First-principles data

formula; space group; case; method; remark; result; measured
R3m NiS(11-20) on Pm-3m Ti3InN(100); -; -; r2SCAN+rVV10; -; "work of separation (WoS) 3.05 J m⁻²; shortest film–substrate distance 1.96 Å; work function difference (NiS minus Ti3InN) 1.76 eV"; -
tetragonal Ga2PdSc2; P4/mbm; -; r²SCAN; -; "lightness in the CIE L*a*b* color space 77; CIE a* -5; CIELAB b* 5; chroma in the CIE L*a*b* colour space 7"; -
tetragonal CaSrTe6; P-4; -; r2SCAN+SOC; -; volume per atom 32.7 Å³ per atom; -
MgBe2P2; P-3m1; -; r2SCAN + spin-orbit coupling; The undoped crystal's own electrons and holes change the coefficient by 10 μV/K or more up to 10¹⁸ per cm³ at 900 K, and the second set's often at heavier doping and lower temperature too. Those values hang on the gap, and on giving electrons and holes the same relaxation time. r2SCAN usually makes a gap too narrow. HSE06 gives these bands a gap of 1.26 eV; "Seebeck coefficient S (undoped, DOS scattering, 600 K) -674 uV/K; Seebeck coefficient S (undoped, DOS scattering, 900 K) -485 uV/K"; -
antiperovskite AlCY3; -; -; r²SCAN; -; bulk modulus K 84 GPa; -
cubic diamond (carbon); -; Be_C-C_i complex; HSE06; Be_C–C_i(0) has rearranged away from the named sites; μ_spin(q = 0) 0 μ_B; -
NaScO2; P63/mmc; -; r2SCAN+rVV10+SOC; -; volume per atom 11.6 Å³ per atom; NaScO2 (R-3m): volume = 11.77 Å³/atom (diffraction)
tetragonal CoFe2NZn; P4/mmm; -; r2SCAN + spin-orbit coupling; -; "anisotropy constant K 2.61 MJ/m³; magnetocrystalline anisotropy energy 0.29 meV per magnetic atom; anisotropy field 5.1 T; magnetic hardness parameter √(K/(μ₀M_s²)) 1.40; upper bound on (BH)_max 334 kJ/m³; spin contribution to the magnetization 1.30 T"; -
Mg2InSbN4; Pmn21; Si on Sb's site; r2SCAN with HSE06 band edges; -; "(0/-) level relative to the valence band maximum 1.05 eV; (0/-) level's depth below the conduction band minimum 1.19 eV"; -
Mo3Re2S7Te3; Cm; neutral S-on-Re antisite defect (site 1 of 2), supercell size: 30 atoms; rVV10; -; electronic DOS in a window of about ±0.4 eV centered on the Fermi energy 0.232 states/eV per atom; -
triclinic Bi3In4S10; P-1; H_i defect; HSE06; -; "(+/-) level relative to the valence band maximum 1.37 eV; (+/-) level's depth below the conduction band minimum 0.20 eV"; -
monoclinic C3H5KO4; P2_1/c; -; HSE06; -; calculated E_gap 6.94 eV; -
Ir2CuAgAl4; C222; -; r²SCAN; -; "mass per unit volume 9.895 g cm⁻³; average nearest-neighbor distance ⟨d_NN⟩ 2.585 Å; lattice parameter a 5.151 Å; b-axis length 8.198 Å; lattice constant c 5.276 Å; average Ag-site bond length (8 nearest neighbors) 2.602 Å"; -
ilmenite (iron(II) titanate); -; -; r²SCAN; -; E_form -2.54 eV/atom; formation enthalpy = -2.5564 eV/atom (ilmenite, 298 K)
rhombohedral AgBiO6Y2; R3; -; r2SCAN + spin-orbit coupling; -; "valence-band spin splitting Δ_v 26 meV; valence-band spin-splitting strength α_v 0.12 eV Å; spin splitting of the conduction band 0.00 meV"; -
monoclinic HfO6PdSr2; P2_1/c; -; r²SCAN; -; "Hf a-axis RMS displacement at 298 K 0.054 Å; rms vibrational amplitude of Hf in the b direction at 298 K 0.054 Å; Hf c-axis RMS displacement at 298 K 0.055 Å; O a-axis RMS displacement at 298 K 0.084 Å; rms vibrational amplitude of O in the b direction at 298 K 0.090 Å; O c-axis RMS displacement at 298 K 0.086 Å"; -
monoclinic I4Li2Sr; C2/m; -; r2SCAN+rVV10; -; CBM effective mass 0.68 m_e; -
YPd4Au3; Pmma; -; revTPSS; -; "mass per unit volume 13.79 g cm⁻³; electronic density of states at the Fermi level N(E_F) 0.32 per eV per atom"; -
tetragonal Ga2InIr3; P4/mmm; -; r²SCAN; -; "unscreened plasma energy of the conduction electrons 5.77 eV; unscreened plasma energy (minimum over polarisation directions) 5.54 eV; lowest plasmon energy ħω_pl 19.84 eV; solar absorptivity of the opaque material 44 %; daylight transmission at 10 nm thickness 31 %; width of the hyperbolic region 0.00 eV"; -
tetragonal CoHPSr; P4/nmm; -; r²SCAN; -; E_form -0.80 eV/atom; -
La3Ir3O11; Pn-3; dilute Mo solute; r²SCAN; it replaces Ir; "enthalpy of dissolution per solute atom at saturation 1.20 eV; volume difference relative to the pure host 1.3 Å³ per solute atom"; -
MgNi2Pt9; P4/mmm; -; r²SCAN; -; "mean atoms-in-molecules (AIM) basin volume for Mg 4.8 Å³; mean atoms-in-molecules (AIM) basin volume for Ni 9.9 Å³; mean atoms-in-molecules (AIM) basin volume for Pt 16.7 Å³"; -
LaNi4Sn; Cmmm; -; r²SCAN; -; "Sn 5s orbital occupancy per atom 1.4; centroid of the occupied Sn 5s PDOS (E_F = 0) -8.44 eV; Sn 5p orbital occupancy per atom 3.0; centroid of the occupied Sn 5p PDOS (E_F = 0) -3.70 eV"; -
tetragonal iron telluride; P4/nmm; -; rVV10; -; volume per atom 23.3 Å³ per atom; FeTe (P63/mmc): volume = 17.67 Å³/atom (diffraction)